First-principles data

Pt (space group Fm-3m, cubic) by PBE → mean linear thermal expansivity at 300 K 9.535 10⁻⁶/K, Grüneisen parameter at 300 K 2.639, Cp (300 K) 26.04 J/(mol K), third-law entropy at 298.15 K 42.55 J/(mol K) [experiment: linear thermal expansion coefficient = 8.9 10⁻⁶/K (293 K, selected literature value), Grüneisen parameter = 2.54 (fcc), heat capacity = 26.5 J/(mol K) (298 K), standard entropy = 9.95 cal/(mol K) (Ag type (fcc), 298 K)]
antifluorite Na2S (space group Fm-3m, cubic) by PET-OMAD-S (machine-learned potential) → mean linear thermal expansivity at 300 K 32.08 10⁻⁶/K, Grüneisen parameter at 300 K 1.605, Cp (300 K) 73.98 J/(mol K), third-law entropy at 298.15 K 97.59 J/(mol K) [experiment: heat capacity = 82.8 J/(mol K) (298 K), standard entropy = 96.2 J/(mol K) (cubic, 298 K)]
zinc-blende AlN by LDA → mean linear thermal expansivity at 300 K 2.888 10⁻⁶/K, Grüneisen parameter at 300 K 0.757, Cp (300 K) 30.04 J/(mol K), third-law entropy at 298.15 K 20.00 J/(mol K) [experiment: AlN (P63mc): heat capacity = 30.8 J/(mol K) (ceramic), standard entropy = 20.2 J/(mol K) (single crystal, 298 K); AlN (hexagonal, P63mc): linear thermal expansion coefficient = 4.2 10⁻⁶/K]
rock-salt RbCl by PBEsol → mean linear thermal expansivity at 300 K 38.15 10⁻⁶/K, Grüneisen parameter at 300 K 1.630, Cp (300 K) 51.74 J/(mol K), third-law entropy at 298.15 K 95.40 J/(mol K) [experiment: linear thermal expansion coefficient = 36 10⁻⁶/K (293 K), Grüneisen parameter = 0 (NaCl structure, low-temperature limit (T to 0 K)), heat capacity = 52.4 J/(mol K) (298.15 K, evaluated compilation), standard entropy = 96 J/(mol K) (cubic, 298 K)]
rock-salt CsCl (space group Fm-3m) by PET-OMAD-S (machine-learned potential) → mean linear thermal expansivity at 300 K 44.00 10⁻⁶/K, Grüneisen parameter at 300 K 1.884, Cp (300 K) 52.90 J/(mol K), third-law entropy at 298.15 K 105.52 J/(mol K) [experiment: CsCl (CsCl structure, Pm-3m): Grüneisen parameter = 2.06 (high-temperature limit); CsCl (cubic, Pm-3m): linear thermal expansion coefficient = 45 10⁻⁶/K; CsCl (sII): heat capacity = 52.5 J/(mol K) (298.15 K); CsCl (α, cubic): standard entropy = 101 J/(mol K)]
rock-salt ScN (space group Fm-3m) by LDA → mean linear thermal expansivity at 300 K 7.124 10⁻⁶/K, Grüneisen parameter at 300 K 1.733, Cp (300 K) 37.50 J/(mol K), third-law entropy at 298.15 K 28.48 J/(mol K) [experiment: linear thermal expansion coefficient = 8.1 10⁻⁶/K (Debye-Scherrer X-ray diffraction), heat capacity = 37 J/(mol K), standard entropy = 30 J/(mol K)]
Tl2MgY3 (space group P-3m1, trigonal) by PET-OMAD-S (machine-learned potential) → mean linear thermal expansivity at 300 K 15.43 10⁻⁶/K, Grüneisen parameter at 300 K 1.655, Cp (300 K) 148.62 J/(mol K), third-law entropy at 298.15 K 263.40 J/(mol K)
galena (PbS), rock-salt (B1) input geometry by LDA → mean linear thermal expansivity at 300 K 15.99 10⁻⁶/K, Grüneisen parameter at 300 K 2.031, Cp (300 K) 49.48 J/(mol K), third-law entropy at 298.15 K 85.10 J/(mol K) [experiment: linear thermal expansion coefficient = 20.3 10⁻⁶/K (cubic), Grüneisen parameter = 2 (NaCl type), heat capacity = 49.5 J/(mol K) (298.15 K, evaluated compilation), standard entropy = 91.3 J/(mol K) (cubic, 298 K)]
rock-salt ZrC (space group Fm-3m) by PBEsol → mean linear thermal expansivity at 300 K 5.453 10⁻⁶/K, Grüneisen parameter at 300 K 1.583, Cp (300 K) 37.88 J/(mol K), third-law entropy at 298.15 K 32.68 J/(mol K) [experiment: linear thermal expansion coefficient = 6.73 10⁻⁶/K (293 to 1373 K), heat capacity = 37.8 J/(mol K) (B1), standard entropy = 7.96 cal/(mol K) (single crystal, 298.15 K)]
HfTi3C4 (space group Pm-3m) by PET-OMAD-S (machine-learned potential) → mean linear thermal expansivity at 300 K 6.969 10⁻⁶/K, Grüneisen parameter at 300 K 1.610, Cp (300 K) 146.96 J/(mol K), third-law entropy at 298.15 K 123.36 J/(mol K)
α-Sn (space group Fd-3m, cubic), under an applied pressure of 2 GPa by PET-OMAD-S (machine-learned potential) → mean linear thermal expansivity at 300 K 7.033 10⁻⁶/K, Grüneisen parameter at 300 K 0.821, Cp (300 K) 24.18 J/(mol K), third-law entropy at 298.15 K 44.20 J/(mol K) [experiment: Sn (Fd-3m) at ambient pressure: linear thermal expansion coefficient = 4.7 10⁻⁶/K (295 K, X-ray powder diffraction); Sn (I41/amd) at ambient pressure: Grüneisen parameter = 2.03 (at normal volume (V/V0 = 1)); Sn (grey, Fd-3m) at ambient pressure: heat capacity = 25.77 J/(mol K) (298.15 K); Sn (α (grey tin), Fd-3m) at ambient pressure: standard entropy = 10.55 cal/(mol K)]
ordered Cs0.75Rb0.25Br (space group Pm-3m, cubic) by PBEsol → mean linear thermal expansivity at 300 K 38.63 10⁻⁶/K, Grüneisen parameter at 300 K 1.628, Cp (300 K) 52.32 J/(mol K), third-law entropy at 298.15 K 115.86 J/(mol K)
Ba (space group Im-3m) by PBEsol → mean linear thermal expansivity at 300 K 18.65 10⁻⁶/K, Grüneisen parameter at 300 K 0.707, Cp (300 K) 26.02 J/(mol K), third-law entropy at 298.15 K 62.49 J/(mol K) [experiment: linear thermal expansion coefficient = 18.8 10⁻⁶/K (298 K), Grüneisen parameter = 0.86 (bcc), heat capacity = 28.07 J/(mol K) (bcc, 298 K), standard entropy = 62.5 J/(mol K) (298.15 K, evaluated compilation)]
ordered BaSe0.5S0.5 (space group P4/mmm, tetragonal) by PET-OMAD-S (machine-learned potential) → mean linear thermal expansivity at 300 K 16.31 10⁻⁶/K, Grüneisen parameter at 300 K 1.664, Cp (300 K) 49.82 J/(mol K), third-law entropy at 298.15 K 87.22 J/(mol K)
rock-salt ZnO by PBEsol → mean linear thermal expansivity at 300 K 13.87 10⁻⁶/K, Grüneisen parameter at 300 K 2.131, Cp (300 K) 44.26 J/(mol K), third-law entropy at 298.15 K 48.12 J/(mol K) [experiment: ZnO (Fm-3m): linear thermal expansion coefficient = 15.9 10⁻⁶/K (nanostructure, 298 K, X-ray powder diffraction); ZnO (P63mc): Grüneisen parameter = 0.81, standard entropy = 10.4 cal/(mol K) (298 K, heat capacity integration); ZnO (zincite, P63mc): heat capacity = 40.25 J/(mol K) (298 K)]
rock-salt NaF by LDA → mean linear thermal expansivity at 300 K 26.56 10⁻⁶/K, Grüneisen parameter at 300 K 1.538, Cp (300 K) 46.02 J/(mol K), third-law entropy at 298.15 K 47.58 J/(mol K) [experiment: linear thermal expansion coefficient = 36 10⁻⁶/K (293 K), Grüneisen parameter = 1.51 (298 K), heat capacity = 11 cal/(mol K) (298 K), standard entropy = 51.2 J/(mol K) (cubic, 298 K)]
K (space group Fm-3m, cubic) by PBEsol (remark: doubtful) → mean linear thermal expansivity at 300 K 59.46 10⁻⁶/K, Grüneisen parameter at 300 K 1.123, Cp (300 K) 26.86 J/(mol K), third-law entropy at 298.15 K 61.46 J/(mol K) [experiment: K (Im-3m): linear thermal expansion coefficient = 84 10⁻⁶/K (mean, mostly over 0-100 C), Grüneisen parameter = 1.4, heat capacity = 29.5 J/(mol K), standard entropy = 15.2 cal/(mol K) (298 K, heat capacity integration)]
Al (space group Fm-3m, cubic) by PBEsol → mean linear thermal expansivity at 300 K 19.05 10⁻⁶/K, Grüneisen parameter at 300 K 2.010, Cp (300 K) 23.77 J/(mol K), third-law entropy at 298.15 K 26.75 J/(mol K) [experiment: linear thermal expansion coefficient = 23.6 10⁻⁶/K (wire), Grüneisen parameter = 2.17 (293 K, from expansion), heat capacity = 5.82 cal/(mol K) (face-centered cubic), standard entropy = 28.3 J/(mol K) (298.15 K)]
W (space group Im-3m) by PBEsol → mean linear thermal expansivity at 300 K 4.347 10⁻⁶/K, Grüneisen parameter at 300 K 1.683, Cp (300 K) 24.17 J/(mol K), third-law entropy at 298.15 K 32.89 J/(mol K) [experiment: linear thermal expansion coefficient = 4.5 10⁻⁶/K (α, bcc), Grüneisen parameter = 1.62 (derived from expansion, compressibility and heat capacity), heat capacity = 23.9 J/(mol K) (298 K), standard entropy = 32.6 J/(mol K) (298.15 K, evaluated compilation)]
zinc-blende CdSe by LDA → mean linear thermal expansivity at 300 K 3.100 10⁻⁶/K, Grüneisen parameter at 300 K 0.372, Cp (300 K) 48.02 J/(mol K), third-law entropy at 298.15 K 84.38 J/(mol K) [experiment: CdSe (P63mc): linear thermal expansion coefficient = 3.8 10⁻⁶/K (300 K); CdSe (hexagonal, P63mc): standard entropy = 83.3 J/(mol K) (298 K); CdSe (wurtzite, P63mc): heat capacity = 48.8 J/(mol K) (298 K)]
rock-salt ZrN by PET-OMAD-S (machine-learned potential) → mean linear thermal expansivity at 300 K 6.695 10⁻⁶/K, Grüneisen parameter at 300 K 1.747, Cp (300 K) 39.56 J/(mol K), third-law entropy at 298.15 K 38.12 J/(mol K) [experiment: linear thermal expansion coefficient = 7 10⁻⁶/K (ceramic), heat capacity = 39.6 J/(mol K) (rock salt), standard entropy = 9.23 cal/(mol K) (298 K)]
ordered ScAs0.75P0.25 (space group Pm-3m, cubic) by PET-OMAD-S (machine-learned potential) → mean linear thermal expansivity at 300 K 9.649 10⁻⁶/K, Grüneisen parameter at 300 K 1.354, Cp (300 K) 46.52 J/(mol K), third-law entropy at 298.15 K 56.80 J/(mol K)
zinc-blende BP, under an applied pressure of 5 GPa by PBE → mean linear thermal expansivity at 300 K 2.615 10⁻⁶/K, Grüneisen parameter at 300 K 0.675, Cp (300 K) 28.92 J/(mol K), third-law entropy at 298.15 K 19.434 J/(mol K) [experiment: BP (zincblende, F-43m) at ambient pressure: linear thermal expansion coefficient = 2.94 10⁻⁶/K, heat capacity = 30.25 J/(mol K) (298.15 K), standard entropy = 26.8 J/(mol K) (298.15 K)]
CsCl-type AlIr by PBEsol → mean linear thermal expansivity at 300 K 7.703 10⁻⁶/K, Grüneisen parameter at 300 K 2.071, Cp (300 K) 45.44 J/(mol K), third-law entropy at 298.15 K 54.48 J/(mol K)